| Formula | Space group | System | Theory | Remark | Result | measured |
|---|---|---|---|---|---|---|
| AlYC | P4/nmm | - | DFT-r2SCAN | - | density 4.21 g/cm³; energy above competing phases 85 meV/atom; cohesive energy 5.54 eV/atom; states at Fermi level 0.22 per eV per atom | - |
| SiTe | R-3m | - | r2SCAN+rVV10 | - | nearest neighbours (Si–Te) 2.67 Å | - |
| Al4CuSb3Te2 | I-4m2 | - | DFT-r2SCAN | - | net magnetic moment 0.00 μB/atom | - |
| TcCaO3 | Pnma | - | DFT-r2SCAN | - | bulk modulus 190 GPa | - |
| Zn2GeF8 | C2/m | absolute temperature 300 K | DFT-r2SCAN | - | lattice thermal conductivity (a) 2.8 W/(m K); lattice thermal conductivity (b) 4.0 W/(m K); lattice thermal conductivity (c) 2.9 W/(m K) | - |
| Al2Zn3Zr3 | Cmcm | - | DFT-r2SCAN | - | plasma frequency 2.35 eV; rms Fermi velocity 2.50 ×10⁵ m/s; resistivity times mean free path 24.9 ×10⁻¹⁶ Ω m²; lowest plasma frequency 2.00 eV; highest plasma frequency 2.53 eV; resistivity times mean free path along best axis 20.4 ×10⁻¹⁶ Ω m² | - |
| I-42d CuInSe2(110) with a P4_2/ncm AuBr(001) overlayer | - | - | r2SCAN+rVV10 with HSE06 band edges | - | valence offset (film less substrate) -0.293 eV; conduction offset (film less substrate) 1.47 eV | - |
| weberite-type TaLa3O7 | Cmcm | - | DFT-HSE06 | - | calculated band gap 5.03 eV | band gap = 4.6 eV (orthorhombic weberite) |
| Cd3SbBr3 | Pm | - | BLYP | - | mean electron effective mass 0.11 m_e | - |
| SnIn3Au2 | P-4m2 | - | DFT-r2SCAN | - | resistivity times mean free path, ρλ (along c) 14.65 10⁻¹⁶ Ω m² | - |
| Sr2Si5N8(001) slab | Cc | - | DFT-r2SCAN | may be polar | surface energy 2.07 J/m2 | - |
| MoZr5 | P4/mmm | - | DFT-r2SCAN | - | nearest neighbours (Zr–Mo) 2.85 Å; nearest neighbours (Zr–Zr) 3.17 Å | - |
| PuLi2K2Se4 | C2/m | - | r2SCAN+rVV10 shifted to the HSE06 gap | - | calculated onset above band gap 0.24 eV; onset of direct absorption at 10 per μm 2.14 eV; direct absorption at 589 nm 8.4 per μm; efficiency of an ideal solar cell 0.5 μm thick by direct absorption 23.8 % | - |
| CdCN3H6Br3 | C2/c | p-type transport | HSE06 + SOC | - | Seebeck coefficient at 600 K (doping 1e+18 per cm³) 748 μV/K; Seebeck coefficient at 600 K (doping 1e+19 per cm³) 550 μV/K; Seebeck coefficient at 600 K (doping 1e+20 per cm³) 351 μV/K; Seebeck coefficient at 600 K (doping 1e+21 per cm³) 146 μV/K | - |
| Zr10Al3Sb3 | P-62m | - | DFT-r2SCAN | - | elongation of the equilibrium shape 1; flatness of the equilibrium shape 1.09; share of the equilibrium shape on its main form of face 36 %; mean surface energy of the equilibrium shape 1.66 J/m²; formation energy of a 5 nm particle -0.369 eV per atom; sphericity of the equilibrium shape 0.96 | - |
| La2ScIn | I4/mmm | - | DFT-r2SCAN | - | permittivity at 633 nm (ε1) -6.6; permittivity at 633 nm (ε2) 27 | - |
| demicheleite-(Cl) (BiSCl) | Pnma | - | r2SCAN+rVV10 | - | energy above hull 0.0 meV/atom; cohesive energy 3.14 eV/atom; density 5.95 g/cm³; formation energy with spin-orbit coupling -0.724 eV/atom | density = 6.04 g/cm³ (298 K, X-ray), formation enthalpy = -208 kJ/mol, or -0.717 eV per atom (at 298 K, from decomposition pressures) |
| InP0.3125As0.6875/Al0.125In0.875As heterojunction grown on InP0.3125As0.6875(001) | - | - | HSE06 + SOC | - | electron barrier from the first layer into the second 0.023 eV; hole barrier from the first layer into the second -0.057 eV; calculated first layer's gap 0.605 eV; calculated second layer's gap 0.570 eV | - |
| CoTbC | P4_2/mmc | - | DFT-r2SCAN | - | states at the Fermi level 0.23 per eV per atom | - |
| K2SrCd2Te4 | C2/m | - | PET-OMat-S (machine-learned potential) | - | formation energy -0.97 eV/atom | - |
| PdAg2Cl4 | Cmce | p-type transport | HSE06 + SOC | - | Seebeck coefficient at 900 K (doping 1e+18 per cm³) 744 μV/K; Seebeck coefficient at 900 K (doping 1e+19 per cm³) 546 μV/K; Seebeck coefficient at 900 K (doping 1e+20 per cm³) 350 μV/K; Seebeck coefficient at 900 K (doping 1e+21 per cm³) 164 μV/K | - |
| MgAgSbO4 | I-4 | - | DFT-PBEsol | - | shear modulus (Hill average) 9.68 GPa; Young's modulus (Hill average) 27.38 GPa; elastic constant C11 61.07 GPa; elastic constant C12 47.48 GPa; elastic constant C13 50.29 GPa | - |
| SnK4O4 | P-1 | vanadium on the Sn site | DD-RSH-CAM | further charges may be stable | transition level above valence band (+1/0) 4.24 eV | - |
| GeI2 | R-3m | two-dimensional crystal, 1L | HSE06+BSE | - | binding energy of the lowest direct exciton 0.714 eV; energy of the lowest bright exciton 2.554 eV | - |